Simulation summary

r2SCAN+rVV10 gives glassy SiBMgON (32.5 at.% Si, 5.3 at.% B, 3.3 at.% Mg, 24.1 at.% O and 34.7 at.% N) (remark: a learned potential made the glass) a longitudinal acoustic velocity of 8.49 km/s and a v_T of 4.88 km/s.
r2SCAN+D3 predicts that hexagonal gallium monosulfide has a longitudinal elastic wave velocity of 4.11 km/s, a transverse speed of sound of 2.41 km/s and a Debye temperature (Θ_D) of 258 K. Experimentally, GaS (P63/mmc) has a Debye temperature of 215 K (hexagonal).
vdW-DF-cx predicts that Pt (space group Fm-3m) has a longitudinal elastic wave velocity of 4.12 km/s, a transverse speed of sound of 1.69 km/s and a Debye temperature (Θ_D) of 229 K. When it is measured, the longitudinal speed of sound is 3.96 km/s (polycrystal, 293 K), the transverse speed of sound is 1730 m/s (293 K) and the Debye temperature is 225 K (average value).
r2SCAN+rVV10 predicts that glassy SiBON (26.9 at.% Si, 11.5 at.% B, 42.5 at.% O and 19.1 at.% N) (remark: a learned potential made the glass) has a longitudinal acoustic velocity of 6.70 km/s and a v_T of 3.88 km/s.
MS2 predicts that elemental silver (Ag) has a longitudinal elastic wave velocity of 3.94 km/s, a transverse speed of sound of 1.83 km/s and a Debye temperature (Θ_D) of 237 K. When it is measured, the longitudinal speed of sound is 3.7 km/s (isotropic material), the transverse speed of sound is 1.656 km/s (298 K, quasi-isotropic) and the Debye temperature is 216 K (290 K, from elastic constants).
r²SCAN gives Ir3Ge7-type trimolybdenum heptaantimonide a longitudinal elastic wave velocity of 4.73 km/s, a transverse speed of sound of 2.57 km/s and a Debye temperature (Θ_D) of 303 K. Experimentally, it has a Debye temperature of 283 K (polycrystal, calorimetric, relaxation calorimetry).
MS2 gives C₂NiY (space group Amm2) a longitudinal elastic wave velocity of 7.21 km/s, a transverse speed of sound of 4.22 km/s and a Debye temperature (Θ_D) of 603 K. As measured, C2NiY (Cm) has a Debye temperature of 620 K (polycrystal, calorimetric, relaxation calorimetry).
GGA-PBEsol predicts that berthierite (FeS₄Sb₂) has a longitudinal elastic wave velocity of 4.45 km/s, a transverse speed of sound of 2.48 km/s and a Debye temperature (Θ_D) of 306 K. Experiment gives it a Debye temperature of 247 K (orthorhombic berthierite, ceramic, calorimetric, heat capacity below 6 K).
vdW-DF3-opt2 gives face-centered cubic strontium a longitudinal elastic wave velocity of 2.84 km/s, a transverse speed of sound of 1.62 km/s and a Debye temperature (Θ_D) of 133 K. As measured, it has a longitudinal speed of sound of 2780 m/s, or 2.78 km/s (293 K), a transverse speed of sound of 1520 m/s and a Debye temperature of 147 K (compiled low-temperature limit).